Computed values

Crystal  Space group  Case  Functional  Remark  Result  measured
Ir3Si5  P21/c  (10-1) surface, ending in 4 Si over Ir  r2SCAN  -  surface energy per unit area 1.63 J m-2  -
barium aluminum oxide (Ba2Al2O5)  Imma, No. 74  -  r2SCAN  -  max. EO coefficient rij 0.00 pm/V; largest EO figure of merit n³r 0.00 pm/V; highest n³r normalized by the relative permittivity in the field direction 0.00 pm/V  -
tetragonal MgSb2O6(100)/hexagonal BaAgSb(10-10) stack  -  -  r2SCAN+rVV10  -  ideal work of separation 1.42 J m-2; minimum atom–atom distance between film and substrate 2.09 Å; dipole potential step across the interface 3.01 eV  -
CuSSe  P213, No. 198  -  HSE06  -  calculated band gap Eg 0.00 eV  CuSSe (phase not stated): band gap 0 eV (a metal, no gap)
FMoO4P  C2/m, No. 12  -  HSE06  -  calculated minimum direct band gap 2.16 eV  -
Ru2VIn  P4/mmm  -  r2SCAN  -  ħω_p 3.08 eV; root-mean-square Fermi velocity 3.31 ×10⁵ m/s; product of resistivity and mean free path 21.1 ×10⁻¹⁶ Ω m²; ωp,min 2.06 eV; maximum Drude plasma frequency 3.48 eV; resistivity × MFP along the best axis 16.2 ×10⁻¹⁶ Ω m²  -
Rb3Sb2TbTe6  C2/m, No. 12  -  r2SCAN+rVV10 shifted to the HSE06 gap  -  RI (λ = 589 nm, ⊥ ab plane) 3.44; na(589 nm) 5.84; refractive index for 589 nm light polarised parallel to the b-axis 6.07  -
Ag2AlGaS2Te2  C2, No. 5  -  HSE06  -  a 8.632 Å; b-axis lattice constant 11.13 Å; unit-cell edge length c 5.922 Å; theoretical density 5.065 g/cm³; mean nearest-neighbour distance 2.456 Å; conventional unit cell angle β 133.3 deg  -
S3SeSn4  Amm2, No. 38  under 3 GPa pressure  GW (G₀W₀@HSE06)  -  calculated band gap Eg 0.36 eV  SnS0.75Se0.25 (alloy, orthorhombic, Pnma): smallest direct gap 1.2 eV (film, UV-Vis transmission)
a-C63H22Si9N6 (ρ = 2.760 g/cm³)  -  -  r2SCAN+rVV10  a learned potential made the glass; the glass is under strong stress  harmonic heat capacity at 500 K 1.27 kJ/(kg K); harmonic heat capacity at 600 K 1.44 kJ/(kg K)  -
Ca-Ir-Zn-Sn compound Ca2Ir2Zn3Sn  Cm, No. 8  -  r2SCAN  -  CIELAB lightness 80; a* 0.00; CIELAB b* 6; CIELAB chroma C* 6  -
Sr-Ag-Zn compound Sr4AgZn3  Pmm2, No. 25  (010) surface plane, Sr2Zn2 termination above Sr2AgZn  r2SCAN  -  WF 2.68 eV  -